Simulation summary

ordered Mg<sub>0.5</sub>Zn<sub>0.5</sub>O (R3m, rhombohedral)
functional: PBEsol
calculated band gap: 1.60 eV
experiment: Mg0.5Zn0.5O (alloy): band gap = 4.5 eV (film, metastable solid solution)

NaBeN (P6<sub>3</sub>/mmc, hexagonal)
functional: r2SCAN
calculated band gap: 1.53 eV

SrSi2 (P6/mmm), on the lattice of SrGa2
functional: RPBE
calculated band gap: 0.00 eV
experiment: unstrained SrSi2 (P4132): band gap = 0.04 eV (infrared optical conductivity)

LiRuO3 (R3c)
functional: HSE06
calculated band gap: 1.51 eV

In<sub>2</sub>AlP<sub>3</sub> (P3m1, trigonal), at the lattice parameters of In<sub>2</sub>AlAs<sub>3</sub>
functional: r2SCAN
calculated band gap: 1.05 eV

Mg3InGaO6 (R3m)
functional: HSE06
calculated band gap: 3.79 eV

NH<sub>4</sub>Br phase IV
functional: HSE06
calculated band gap: 5.50 eV

TeO<sub>2</sub> (Fdd2, orthorhombic)
functional: PBE0
calculated band gap: 5.23 eV
experiment: TeO2 (α, P41212): optical gap = 3.75 eV

NaSbF<sub>6</sub> (Fm-3m, cubic), under 1.5 GPa
functional: r2SCAN
calculated band gap: 6.19 eV

WRuO<sub>4</sub> (Cmmm, orthorhombic), under biaxial strain of -1.5% in the (100) plane
functional: PBEsol
calculated band gap: 0.00 eV

scheelite-type CaWO<sub>4</sub>
functional: DD-r²SCANH with spin-orbit coupling
calculated band gap: 6.98 eV

Li2CuO2 (Immm), (010) surface, 7.4 Å film
functional: WC
calculated band gap: 0.00 eV

LiAgPdI<sub>6</sub> (R3, rhombohedral)
functional: HSE06
calculated band gap: 0.90 eV

TaO<sub>2</sub>Cl<sub>2</sub> (P-1, triclinic)
functional: evGW0
calculated band gap: 4.11 eV

SrBi2O4 (R-3m)
functional: HSE06
calculated band gap: 3.19 eV

KLaTe<sub>2</sub> (R-3m, rhombohedral)
functional: HSE06
calculated band gap: 2.20 eV

Pd<sub>3</sub>Tl<sub>2</sub>Te<sub>2</sub> (R-3m, rhombohedral)
functional: r2SCAN
calculated band gap: 0.00 eV

HfNiP (P-6m2, hexagonal)
functional: r2SCAN
calculated band gap: 0.00 eV

CdCN2 (R-3m)
functional: HSE06@PBE
calculated band gap: 3.54 eV

La2ZnSb (Fm-3m)
functional: r²SCAN+rVV10
calculated band gap: 0.00 eV

K<sub>2</sub>BiCPO<sub>7</sub> (P2<sub>1</sub>/m, monoclinic), +1.5% axial strain in the [100] direction
functional: HSE06@PBE
calculated band gap: 5.35 eV

MgO (Fm-3m, cubic), under 3 GPa
functional: HSEsol
calculated band gap: 6.60 eV
experiment: MgO (Fm-3m) at ambient pressure: band gap = 7.8 eV (direct)

CoBr<sub>2</sub>Cl<sub>2</sub> (P-3m1, trigonal)
functional: HSE06
calculated band gap: 1.30 eV

SnO<sub>2</sub> (I4/m, tetragonal), +1.6% strain along [001], no Poisson relaxation
functional: PBE
calculated band gap: 1.50 eV
experiment: unstrained SnO2 (tetragonal): band gap = 3.6 eV (bulk value)

ordered CdSe<sub>0.5</sub>Te<sub>0.5</sub> (P3m1, trigonal)
functional: rev-vdW-DF2
calculated band gap: 0.00 eV

SrCN<sub>2</sub> (I4/mcm, tetragonal)
functional: r²SCAN+rVV10
calculated band gap: 3.49 eV

Sr<sub>7</sub>S<sub>2</sub>Br<sub>10</sub> (Pm, monoclinic)
functional: HSE06
calculated band gap: 3.60 eV

TiO<sub>2</sub> (11-20) surface (P6<sub>2</sub>22, hexagonal), 12.4 Å thick layer
functional: r²SCAN+D3(BJ)-ATM
calculated band gap: 3.65 eV
experiment: bulk TiO2 (phase not stated): band gap = 3.04 eV

PbMnO3 (Fd-3m)
functional: r2SCAN
calculated band gap: 0.00 eV

TaCo<sub>2</sub>Ag (P4/mmm, tetragonal)
functional: r2SCAN
calculated band gap: 0.00 eV

Mn2Rh3Ge (P-3m1)
functional: r2SCAN
calculated band gap: 0.00 eV

CrNbS<sub>2</sub>Cl<sub>4</sub> (Fdd2, orthorhombic)
functional: PBE
calculated band gap: 0.89 eV